GGA-PBEsol predicts that zincblende SiGe (-0.8% (001) biaxial strain) (remark: without LO-TO splitting) has a highest phonon wavenumber at q = 0 (without LO–TO splitting) of 415 cm⁻¹. As measured, Si0.5Ge0.5 (diamond-type random alloy, Fd-3m) has a highest zone-centre phonon of 490 cm⁻¹ (film, 300 K, Raman scattering). GW (G₀W₀@LDA) predicts that magnesium oxide (Fm-3m) has a computed minimum vertical band gap of 7.502 eV. When MgO (Fm-3m) is measured, the band gap is 7.8 eV (rock-salt, approximate).